Q: What does r2SCAN give for Sr2Ag(AsO4)2 (C2/m, #12)?
A: The Vzz at the As nucleus is 5.80 ×10²¹ V/m², the (Vxx − Vyy)/Vzz at the As site is 0.86, the As quadrupolar coupling constant CQ (absolute value) is 43.6 MHz and the position of the highest-frequency peak in the arsenic NQR spectrum is 24.3 MHz.

Q: What does r²SCANh give for sodium wolframate (Na2WO4) (Fd-3m, #227)?
A: The E_form is -2.32 eV per atom.
Experimentally, it has a formation enthalpy of -1545 kJ/mol (reaction calorimetry).

Task: estimate the r2SCAN result for NiPt5Ga2 (Pbam, #55).
Answer: absolute local spin moment on Ni including SOC 0.85 μ_B and total spin magnetization with SOC 1.22 μB per formula unit

Q: What does r2SCAN give for CdZnO2 (P3m1, #156)?
A: The stiffness coefficient c11 is 148 GPa, the stiffness coefficient c12 is 95.8 GPa, the stiffness coefficient c13 is 101 GPa, the stiffness coefficient c33 is 206 GPa, the stiffness coefficient c44 is 17.6 GPa and the stiffness coefficient c14 is -1.9 GPa.

Q: What does r2SCAN give for YCu4ZnGa2 (R-3m, #166) (remark: metallic, and in good metals electrons carry most of the heat)?
A: The Pugh's ratio B/G is 2.87, the longitudinal elastic wave velocity (vl) is 4.54 km/s, the shear sound velocity is 2.22 km/s, the average speed of sound is 2.49 km/s, the ΘD is 299 K and the minimum lattice contribution to the thermal conductivity is 0.81 W/(m·K).

Task: estimate the r2SCAN result for YScAl4 (F-43m, #216).
Answer: Y-4d N(EF) per eV per Y atom 0.98, Sc-3d N(EF) per eV per Sc atom 1.06 and Al-3p N(EF) per eV per Al atom 0.26

Task: estimate the r2SCAN result for VRuP (P-62m, #189).
Answer: maximum integrated spin magnetization within an atomic sphere 1.67 μ_B

Task: estimate the r2SCAN result for Ca2Au5Si2 (P4/mmm, #123).
Answer: small-sphere absorption in water over the 400–700 nm range 18 μm²/μm³ and small-sphere absorption in water over the 700–1350 nm range 4.9 μm²/μm³

Task: estimate the phonons at Γ and the response to a field (r²SCAN) result for KSnSb (P3m1) (temperature: 600, bands: hse06, carriers: electrons, doping: 19).
Answer: zero-frequency dielectric constant ε(0) given to AMSET 12.9 and effective PO phonon energy ħω_PO 15 meV

Task: estimate the HSE06 + SOC result for p-type carriers in La2ScSbO7 (Imma, #74).
Answer: peak τ-scaled power factor σS²/τ at 300 K 7.9 ×10¹⁰ W/(m K² s), peak τ-scaled power factor σS²/τ at 600 K 18 ×10¹⁰ W/(m K² s) and peak τ-scaled power factor σS²/τ at 900 K 22 ×10¹⁰ W/(m K² s)

Task: estimate the r²SCAN+rVV10 result for RbGaHfBr6 (P-31c).
Answer: Vzz at the Rb nucleus 0.35 ×10²¹ V/m², (Vxx − Vyy)/Vzz at the Rb site 0.00, Rb quadrupolar coupling constant CQ (absolute value) 1.14 MHz, position of the highest-frequency peak in the rubidium NQR spectrum 0.570 MHz, Vzz at the Ga nucleus 0.79 ×10²¹ V/m² and (Vxx − Vyy)/Vzz at the Ga site 0.00

Task: estimate the r²SCAN+rVV10 result for Ag2RuO2F4 (C2/m, #12).
Answer: energy above hull (E_hull) 48 meV per atom, atomisation energy per atom 3.76 eV per atom and theoretical density 5.76 g/cm3

Task: estimate the r2SCAN result for Na2PbRhF8 (P2/m, #10).
Answer: spontaneous magnetization 0.065 T

Q: What does r2SCAN give for Lu15ScO24 (C2, #5) (T = 600 K)?
A: The κL is 5.2 W/(m·K), the κ_lat without phonon-isotope scattering is 5.2 W/(m·K), the κ_lat (grain size 100 nm) is 3.3 W/(m·K), the thermal diffusivity of the lattice is 1.8 mm²/s, the constant-volume heat capacity is 2.84 MJ/(m³ K) and the heat-capacity-weighted mean anharmonic linewidth relative to frequency (%) is 3.1.

Q: What does r2SCAN give for Ta6AgAu3 (Amm2, #38)?
A: The length of lattice vector a is 4.772 Å, the b-axis length is 4.772 Å, the length of lattice vector c is 15.40 Å, the theoretical density is 16.90 g/cm3 and the mean NN distance is 2.823 Å.

Task: estimate the r²SCAN with HSE06 band edges result for Se vacancy in RhPSe (P213) (in the growth that favours it most) (remark: further charges may be stable).
Answer: defect formation energy with EF halfway between the VBM and CBM 3.02 eV